Within r2SCAN+U, lithium silver plutonium chloride (Li₂AgPuCl₆) (R3) is found to have a calculated least direct gap of 2.02 eV and a calculated band gap with spin-orbit coupling of 1.87 eV.
In experiments on Mg0.5Zn0.5O (alloy), the band gap is 4.5 eV (film). In experiments on MgZnO2 (alloy, P63mc), the band gap is 4.5 eV (film). MgZnO2 (R-3m) was studied in DFT-HSE06, where its calculated least direct gap equals 4.85 eV and its calculated band gap with spin-orbit coupling equals 4.47 eV.
Within DFT-HSE06, ZnGa2S4 (P-42m) is found to have a calculated least direct gap of 3.24 eV.
Within DFT-HSE06, ZnBeSiO₄ (R3) is found to have a calculated least direct gap of 6.12 eV, a density of 3.77 g/cm³ and an energy above competing phases of 5 meV/atom.
cobalt iron chromium oxide (CoFeCrO₄) (Imma) was studied in DFT-HSE06, where its calculated least direct gap equals 2.88 eV.
rubidium lanthanum selenide (RbLaSe₂) (R-3m) was studied in GW (G0W0@r2SCAN), where its calculated least direct gap equals 4.02 eV, its quasiparticle weight at valence top equals 0.77, its quasiparticle weight at conduction bottom equals 0.80, its calculated band gap with spin-orbit coupling equals 3.49 eV and its calculated least direct gap with spin-orbit coupling equals 3.90 eV.
Within DFT-HSE06, Cd₃SnP₂Se₂ (P-4m2) is found to have a calculated least direct gap of 0.91 eV and a calculated band gap with spin-orbit coupling of 0.85 eV.
Sr₂TiSiO₆ (Pnma) (spin polarization neglected) was studied in DFT-r2SCAN, where its calculated least direct gap equals 3.44 eV.
Within DFT-HSE06, Be₇Si₂O₁₁ (Pna2₁) is found to have a calculated least direct gap of 8.28 eV.
As measured, LiMgVO4 (Cmcm) has a band gap of 3.43 eV (powder, UV-Vis diffuse reflectance). lithium magnesium vanadium oxide (LiMgVO₄) (Cmcm) was studied in DFT-HSE06, where its calculated least direct gap equals 5.22 eV and its calculated band gap with spin-orbit coupling equals 5.06 eV.
barium iron niobium oxide (Ba₂FeNbO₆) (Fm-3m) was studied in GW (G0W0@r2SCAN), where its calculated least direct gap equals 3.24 eV, its calculated band gap with spin-orbit coupling equals 3.19 eV, its quasiparticle weight at valence top equals 0.75 and its quasiparticle weight at conduction bottom equals 0.67.
C10H12N2O3S (P-1) was studied in DFT-HSE06, where its calculated least direct gap equals 3.24 eV and its calculated band gap with spin-orbit coupling equals 3.18 eV.
Within DFT-HSE06, Cs₂IrCl₄F₂ (C2/m) is found to have a calculated least direct gap of 1.76 eV.
chalcopyrite NaPN₂ (I-42d) was studied in GW (G0W0@r2SCAN), where its calculated least direct gap equals 7.27 eV, its quasiparticle weight at valence top equals 0.80 and its quasiparticle weight at conduction bottom equals 0.84.
BaCeAgSe2S (Cmcm) was studied in DFT-HSE06, where its calculated least direct gap equals 2.33 eV.
Within DFT-HSE06, sodium iron fluoride (NaFeF₆) (P4₂nm) is found to have a calculated least direct gap of 4.10 eV.